Calculated properties

Mo₂TaNb [No. 65] was studied in AM05, where its density of states within about 0.2 eV of the Fermi level equals 0.661 states/eV per atom and its mean Fermi velocity equals 6.326 10⁵ m/s. Within DFT (PBEsol), hexagonal hafnium diboride (pressurized to 2.5 GPa) (remark: without LO-TO splitting) is found to have a highest zone-center phonon frequency of 829 cm-1. Within DFT (PBE), rock-salt nickel hydride is found to have an elastic constant C44 of 77.34 GPa, a Poisson's ratio (Hill average) of 0.348, a longitudinal speed of sound in a polycrystal of 6.132 km/s, a transverse speed of sound in a polycrystal of 2.957 km/s and an elastic Debye temperature of 531.9 K. In the lab, it shows a Debye temperature of 366 K. Within r2SCAN meta-GGA, barium copper sulfur fluoride [No. 129] is found to have a formation energy of -2.3 eV/atom. LiAl3 [I4/mmm] was studied in r2SCAN meta-GGA, where its formation energy equals -0.1 eV/atom. Au₃Na₂KP₂ [No. 166] was studied in HSE06 hybrid DFT, where its calculated band gap equals 0.8 eV. Al₂InPAs₂ [No. 119] (+0.75% equibiaxial strain in (001)) was studied in DFT (PBEsol) (remark: without LO-TO splitting), where its highest zone-center phonon frequency equals 391 cm-1. Sn2GeTe3 [P-3m1] was studied in HSE06 hybrid DFT, where its calculated band gap equals 0.4 eV. HgHf₃B₄ [No. 187] was studied in DFT (PBEsol), where its resistivity at 300 K of a square wire 8 nm wide, with spin-orbit coupling equals 17.8 μΩ cm. Within r2SCAN+rVV10, Al₂RhLi [No. 225] is found to have a net magnetic moment of 0.0 μB/atom. SnMgNa₂ [No. 194] was studied in HSE06 hybrid DFT, where its calculated least direct gap equals 0.50 eV and its calculated band gap with spin-orbit coupling equals 0.12 eV. Al₄AsSb₃ [No. 115] was studied in DFT (PBEsol), where its mean electron effective mass equals 0.15 m_e. NaLiNiF6 [P312] was studied in r2SCAN+U, where its bulk modulus equals 40 GPa. WMo₂O₉ [No. 65] was studied in DFT (PBE), where its volume equals 15 Å³/atom. Within HSE06 hybrid DFT, RbIBrCl [No. 8] is found to have a calculated band gap of 2.9 eV. Within r2SCAN+rVV10, Sn₂BiSe₃Br [No. 8] is found to have a lowest optical vibration of 41 cm⁻¹ and a highest vibration at Γ, with the longitudinal shift of 180 cm⁻¹. Rb2Zn2AsP [P-6m2] was studied in r2SCAN meta-GGA, where its volume equals 27 Å³/atom. Within DFT (PBEsol), AlB2-type scandium diboride is found to have a density of states within about 0.4 eV of the Fermi level of 0.296 states/eV per atom, a shear modulus (Hill average) of 202.1 GPa, a Young's modulus (Hill average) of 453.9 GPa, an elastic constant C11 of 510.4 GPa, an elastic constant C12 of 52.22 GPa and an elastic constant C13 of 77.33 GPa. Experiment gives it a Young's modulus of 480 GPa (experiment quoted from Levchenko et al.). Within r2SCAN meta-GGA, AlGaInSbAs₂ [No. 6] is found to have a hole mass (harmonic mean over directions) of 0.130 m_e and an energy of mixing from InGaAlAs3 and InGaAlSb3 in the Pm structure of 33.30 meV/atom. Within DFT (PBEsol), L10 AuCu [P4/mmm] is found to have a density of 15.23 g/cm³, a mean distance to the nearest neighbour of 2.667 Å, a lattice constant a of 2.853 Å, a lattice constant c of 3.488 Å and a mean distance from the Au site to its 12 nearest neighbours of 2.729 Å. As measured, it has a = 2.8, c = 3.67 Å (X-ray diffraction). As measured, AuCu (tetra-auricupride, P4/mmm) has a density of 15.03 g/cm³. GaInN₂ [No. 156] (-1% equibiaxial strain in (0001)) was studied in DFT (PBEsol), where its strain normal to the (0001) plane equals 0.604 %. AlBP2 [R3m] (+2% uniaxial strain along [11-20]) was studied in DFT-LDA, where its energy relative to the unstrained cell equals 3.490 meV/atom and its uniaxial stress, positive in tension equals 3.509 GPa. Be₂Pd₂Y [No. 123] was studied in r2SCAN meta-GGA, where its volume equals 15 Å³/atom. TaWN [P3m1] (on the lattice of TaWC) was studied in DFT (PBEsol), where its resistivity times mean free path, ρλ (in the basal plane) equals 7.001 10⁻¹⁶ Ω m² and its resistivity times mean free path, ρλ (along c) equals 5.473 10⁻¹⁶ Ω m². strontium iodide [No. 225] was studied in DFT (PBEsol), where its lowest optical phonon at the zone centre (negative if imaginary) equals 83.28 cm⁻¹. A free-standing 2D crystal of ZrHf₂Se₆ [No. 12] (1 layer thick) was studied in PBE+D3(BJ), where its cleavage energy equals 0.4 J/m2. Within HSE06@PBE, Ta₂AlLaSe₈ [No. 5] is found to have a calculated band gap of 0.9 eV. Within HSE06 hybrid DFT, CdKGeAs₂ [No. 2] is found to have a calculated band gap of 1.3 eV. Within VASP (PBEsol with hybrid band edges), tantalum-doped WSe₂ with a dopant concentration of 10^20.7 cm⁻³, grown at 650 °C and anion share 0.6 (remark: an upper limit) is found to have a log10 of the compensating charge per cm³ of 12. CoCu₂O₄ [No. 2] was studied in r2SCAN meta-GGA, where its density equals 5.76 g/cm³, its energy above competing phases equals 32 meV/atom, its cohesive energy equals 4.31 eV/atom and its states at Fermi level equals 0.29 per eV per atom. Within HSE06 hybrid DFT, Rb₂H₂O [No. 8] is found to have a calculated band gap of 4.8 eV. RuKF₅ [No. 12] was studied in a study of an altermagnet's splitting in HSE06 (with r2SCAN's k-mesh correction), where its mean altermagnetic splitting in HSE06 equals 0.006 eV.